[PBEsol] CrTiZrN3 (space group I4mm), B substituting for N (next to 4 Cr, 1 Ti and 1 Zr), 1 in 15: density of states within about 0.4 eV of the Fermi energy = 0.388 states/eV per atom, near-EF spin polarization = 1.48 %, total spin magnetic moment of the cell = 9.681 Bohr magnetons, highest spin magnetic moment among all atomic sites = 2.114 Bohr magnetons
[r2SCAN] MgTaN2 (space group R-3m): density of states within about 0.4 eV of the Fermi energy = 0.268 states/eV per atom
[rVV10] ThBrCl (space group P21/m): density of states within about 0.4 eV of the Fermi energy = 0.505 states/eV per atom
[BEEF-vdW] CaPdAu4 (space group Amm2): density of states within about 0.4 eV of the Fermi energy = 0.303 states/eV per atom
[HSE06] Y9In3O2 (space group P-3m1): density of states within about 0.4 eV of the Fermi energy = 0.705 states/eV per atom
[rMS-RPBEl] CdPbCu4O6 (space group Pmm2), in the unit cell of CaCdCu4O6: density of states within about 0.4 eV of the Fermi energy = 0.322 states/eV per atom
[PBEsol] Si7C3 (space group Cm), Bi substituting for Si (site 4 of 7), 1 in 21: density of states within about 0.4 eV of the Fermi energy = 0.115 states/eV per atom
[LDA] Y10In3Sn3 (space group P-62m), Pb_Sn, substituted fraction x = 1/6: density of states within about 0.4 eV of the Fermi energy = 0.927 states/eV per atom
[PBEsol] SrLaCa2Au4Ga4 (space group C2/m): density of states within about 0.4 eV of the Fermi energy = 0.599 states/eV per atom, formation energy referenced to the P-3m1 phases of SrCaAu2Ga2 and LaCaAu2Ga2 = 5.722 meV per atom
[LAK] TcPdO4 (space group P21/c), +3% isotropic strain within the (001) plane: density of states within about 0.4 eV of the Fermi energy = 0.514 states/eV per atom
[PBEsol] Ta3Nb4Ir6 (space group R-3m): density of states within about 0.4 eV of the Fermi energy = 0.824 states/eV per atom
[HISS] Sc5Ga2Si (space group Fmmm), neutral Sc_Ga, supercell of 32 atoms: density of states within about 0.4 eV of the Fermi energy = 0.605 states/eV per atom
[HSE12] Rh2Pt4In7Sn (space group Pm), +0.8% uniaxial strain along [100]: density of states within about 0.4 eV of the Fermi energy = 0.372 states/eV per atom
[r2SCAN] IrAl3 (space group P63/mmc), Cd_Ir, 12.5% Cd doping: density of states within about 0.4 eV of the Fermi energy = 0.265 states/eV per atom
[r2SCAN+D3(BJ)+SOC] Si3C2Ge (space group P-4m2): density of states within about 0.4 eV of the Fermi energy = 0.149 states/eV per atom
[r2SCAN] TaMoCo8Al2 (space group P3m1): density of states within about 0.4 eV of the Fermi energy = 0.945 states/eV per atom, near-EF spin polarization = -40.33 %, highest spin magnetic moment among all atomic sites = 1.844 Bohr magnetons
[PBEsol] CuZrF6 (space group P21/c): density of states within about 0.4 eV of the Fermi energy = 0.169 states/eV per atom, near-EF spin polarization = -19.08 %, highest spin magnetic moment among all atomic sites = 0.317 Bohr magnetons, energy difference ΔE with respect to the P-1 ordered configuration = 127.1 meV per atom
[HISS] Hf4BN2 (space group Cmcm), S_N, substituted fraction x = 1/12: density of states within about 0.4 eV of the Fermi energy = 0.237 states/eV per atom
[r2SCAN] Ru4Zn2SnGe (space group P4/mmm), Sb_Sn, substituted fraction x = 1/4: density of states within about 0.4 eV of the Fermi energy = 0.829 states/eV per atom
[LDA] Mo2HfPtSe8 (space group P2/m), 2 GPa: density of states within about 0.4 eV of the Fermi energy = 0.628 states/eV per atom
[PBEsol] LaY2O4 (space group Cmcm) (remark: doubtful: the average over energy may be far from the value at the Fermi level itself, and can even change the other way): density of states within about 0.4 eV of the Fermi energy = 0.241 states/eV per atom
[HSE06] USbTe (space group P4/nmm), neutral V_Te, supercell of 24 atoms: density of states within about 0.4 eV of the Fermi energy = 0.364 states/eV per atom, near-EF spin polarization = 48.75 %, total spin magnetic moment of the cell = 23.48 Bohr magnetons, highest spin magnetic moment among all atomic sites = 2.698 Bohr magnetons
[LDA] AlGaNAs (space group Pmm2), ordered Pmm2 structure with 44% unlike-atom pairs: density of states within about 0.4 eV of the Fermi energy = 0.140 states/eV per atom
[mBEEF] L12 FePd3: density of states within about 0.4 eV of the Fermi energy = 0.735 states/eV per atom, near-EF spin polarization = -50.47 %, highest spin magnetic moment among all atomic sites = 3.513 Bohr magnetons; vs experiment: ordered moment 3 μB (for Fe, neutron diffraction)